{"compound": "CuF7KZr", "space_group": "Cmcm, no. 63", "lab value": "volume = 13.39 Å³/atom (diffraction)", "method": "r2SCAN+U", "volume per atom [Å^3/atom]": 13}
{"compound": "Hf5NbIn2", "space_group": "I4/mmm", "method": "DFT-r2SCAN", "E_f [eV atom⁻¹]": -0.1}
{"compound": "Fe2Sc3Zr2", "space_group": "C2/m, no. 12", "method": "DFT-r2SCAN", "E_f [eV atom⁻¹]": 0.1}
{"compound": "Bi2Ni4Sb2Zr3", "space_group": "I-42m, no. 121", "method": "DFT-r2SCAN", "average net Bader charge per Zr atom [e]": 1.54, "average net Bader charge per Ni atom [e]": -0.71, "average net Bader charge per Bi atom [e]": -0.38, "average net Bader charge per Sb atom [e]": -0.51}
{"compound": "La4PdSe2S", "space_group": "P2/m", "method": "r2SCAN+rVV10", "S-site Vzz [×10²¹ V/m²]": 0.72, "EFG asymmetry parameter η at the S site": 0.45, "absolute value of eQV_zz/h at the sulfur nucleus [MHz]": 1.21, "maximum sulfur nuclear quadrupole resonance (NQR) frequency [MHz]": 0.623}
{"compound": "P3Sr", "space_group": "C2/m, no. 12", "method": "DFT-r2SCAN", "energy above the convex hull [meV per atom]": 0.0, "cohesive energy Ec [eV atom⁻¹]": 3.77, "volumetric mass density [g/cc]": 3.34}
{"compound": "AuBa2In", "space_group": "P4/mmm, no. 123", "method": "DFT-r2SCAN", "average Bader volume per Ba atom [Å^3]": 29.7, "average Bader volume per Au atom [Å^3]": 39.8, "average Bader volume per In atom [Å^3]": 42.2}
{"compound": "amorphous Al2O3-BaO-SiO2-SrO (molar ratio 37:34.2:21.9:6.8)", "method": "r2SCAN+rVV10", "remark": "a learned potential made the glass; this method failed its lab check; its conductivities tend to be low", "AF thermal conductivity at 300 K [W m-1 K-1]": 0.688, "thermal diffusivity α at 300 K [mm²/s]": 0.355}